AgI3O8 (I-4, 96 atoms per cell, 293 K, diffraction) was studied experimentally, and its unit cell volume equals 1550 Å³. CaPd3P (Aea2, 40 atoms per cell, 150 K, powder X-ray diffraction) was studied experimentally, and its unit cell volume equals 701.2 Å³. As measured, U2Cl5O2 (Cmmm, Z = 2, X-ray diffraction) is found to have a unit cell volume of 473 Å³. Sr5Zr3F22 (P21212, 60 atoms per cell, diffraction) was studied experimentally, and its unit cell volume equals 809.6 Å³. As measured, Si (BC8, Ia-3, 16 atoms per cell, phase formed at high pressure) is found to have a unit cell volume of 292.8 Å³. As measured, BaFMgP (LaOAgS-type (1111) tetragonal, P4/nmm, Z = 2, 293 K, powder XRD) is found to have a unit cell volume of 176.5 Å³. As measured, Sm3OsO7 (Pna21, 88 atoms per cell, diffraction) is found to have a unit cell volume of 1182 Å³. Pb5(VO4)3Cl (apatite, P63/m, 42 atoms per cell, powder, X-ray Guinier camera) was studied experimentally, and its unit cell volume equals 676.1 Å³. As measured, TiNi (cubic, Pm-3m, 2 atoms per cell, X-ray diffraction) is found to have a unit cell volume of 26.89 Å³. H2CSN2O (P21/c, 56 atoms per cell, 293 K, diffraction) was studied experimentally, and its unit cell volume equals 657.3 Å³. As measured, Zr2CSe (P63/mmc, Z = 2, 303 K, powder X-ray diffraction) is found to have a unit cell volume of 129.7 Å³. As measured, GdSb (rocksalt, Fm-3m, 8 atoms per cell) is found to have a unit cell volume of 240.5 Å³. As measured, C9H10 (P21/c, Z = 4, 298 K, diffraction) is found to have a unit cell volume of 680.5 Å³. Ti3Al (α2 (DO19), P63/mmc, 8 atoms per cell) was studied experimentally, and its unit cell volume equals 134 Å³. PrP (Fm-3m, 8 atoms per cell, diffraction) was studied experimentally, and its unit cell volume equals 203.3 Å³. As measured, KPF6 (Pa-3, Z = 4, diffraction) is found to have a unit cell volume of 458.3 Å³.